{"formula": "Ni5O8", "sg": "C2/m", "xc": "r2SCAN+U", "highest mode slope [cm-1/GPa]": 3.6, "highest mode Gruneisen parameter": 0.82, "least Gruneisen parameter of modes from 50 cm-1": 0.37, "bulk modulus [GPa]": 158}
{"formula": "Sr6ScGa(BO3)6", "sg": "R-3", "xc": "r2SCAN meta-GGA", "highest mode slope [cm-1/GPa]": 5.8, "highest mode Gruneisen parameter": 0.42, "least Gruneisen parameter of modes from 50 cm-1": -0.07, "bulk modulus [GPa]": 95}
{"formula": "ordered GeSe0.5S0.5", "sg": "Pmc21", "xc": "r2SCAN+rVV10", "highest mode slope [cm-1/GPa]": 0.4, "highest mode Gruneisen parameter": 0.03, "least Gruneisen parameter of modes from 50 cm-1": -0.3, "bulk modulus [GPa]": 26}
{"formula": "Mg3CdTe4", "sg": "P-4m2", "xc": "r2SCAN+rVV10", "highest mode slope [cm-1/GPa]": 7.5, "highest mode Gruneisen parameter": 1.04, "least Gruneisen parameter of modes from 50 cm-1": -2.2, "bulk modulus [GPa]": 40}
{"formula": "LaRuSi2", "sg": "P21/m", "xc": "r2SCAN meta-GGA", "highest mode slope [cm-1/GPa]": 6.4, "highest mode Gruneisen parameter": 1.98, "least Gruneisen parameter of modes from 50 cm-1": 0.9, "bulk modulus [GPa]": 124}
{"formula": "BaIrO3 (barium iridium trioxide)", "sg": "C2/c", "xc": "r2SCAN meta-GGA", "highest mode slope [cm-1/GPa]": 10.3, "highest mode Gruneisen parameter": 2.34, "bulk modulus [GPa]": 139}
{"formula": "CaCuO2", "sg": "Cmmm", "measured": "CaCuO2 (P4/mmm): bulk modulus 96 GPa", "xc": "r2SCAN meta-GGA", "highest mode slope [cm-1/GPa]": 5.7, "highest mode Gruneisen parameter": 1.17, "least Gruneisen parameter of modes from 50 cm-1": -0.2, "bulk modulus [GPa]": 120}
{"formula": "Mo2CoB2", "sg": "Immm", "xc": "r2SCAN meta-GGA", "highest mode slope [cm-1/GPa]": 3.0, "highest mode Gruneisen parameter": 1.54, "least Gruneisen parameter of modes from 50 cm-1": 1.5, "bulk modulus [GPa]": 326}
{"formula": "ordered In0.75Al0.25N", "sg": "Cm", "xc": "r2SCAN meta-GGA", "highest mode slope [cm-1/GPa]": 6.0, "highest mode Gruneisen parameter": 1.43, "least Gruneisen parameter of modes from 50 cm-1": -1.0, "bulk modulus [GPa]": 154}
{"formula": "Cu7Si", "sg": "Fm-3m", "xc": "r2SCAN meta-GGA", "highest mode slope [cm-1/GPa]": 4.3, "highest mode Gruneisen parameter": 2.51, "least Gruneisen parameter of modes from 50 cm-1": 1.5, "bulk modulus [GPa]": 167}
{"formula": "Na2SrV4O12", "sg": "P4/nbm", "xc": "r2SCAN meta-GGA", "highest mode slope [cm-1/GPa]": 5.1, "highest mode Gruneisen parameter": 0.23, "least Gruneisen parameter of modes from 50 cm-1": -0.13, "bulk modulus [GPa]": 44}
{"formula": "CaNiGa2", "sg": "Cmcm", "xc": "r2SCAN meta-GGA", "highest mode slope [cm-1/GPa]": 3.3, "highest mode Gruneisen parameter": 0.90, "least Gruneisen parameter of modes from 50 cm-1": 0.3, "bulk modulus [GPa]": 63}
{"formula": "C8H9F8N4NiSb", "sg": "P4/nmm", "xc": "r2SCAN+rVV10", "highest mode slope [cm-1/GPa]": 7.0, "highest mode Gruneisen parameter": 0.09, "least Gruneisen parameter of modes from 50 cm-1": -1.4, "bulk modulus [GPa]": 43}
{"formula": "ZnAl4As4Se", "sg": "R3m", "xc": "r2SCAN meta-GGA", "highest mode slope [cm-1/GPa]": 5.3, "highest mode Gruneisen parameter": 1.00, "least Gruneisen parameter of modes from 50 cm-1": -1.0, "bulk modulus [GPa]": 73}
{"formula": "Au3SnP7", "sg": "P21/m", "xc": "r2SCAN meta-GGA", "highest mode slope [cm-1/GPa]": 5.1, "highest mode Gruneisen parameter": 1.04, "least Gruneisen parameter of modes from 50 cm-1": -0.1, "bulk modulus [GPa]": 94}
{"formula": "BaY2Se4", "sg": "Pnma", "xc": "r2SCAN+rVV10", "highest mode slope [cm-1/GPa]": 3.7, "highest mode Gruneisen parameter": 0.90, "least Gruneisen parameter of modes from 50 cm-1": -0.1, "bulk modulus [GPa]": 56}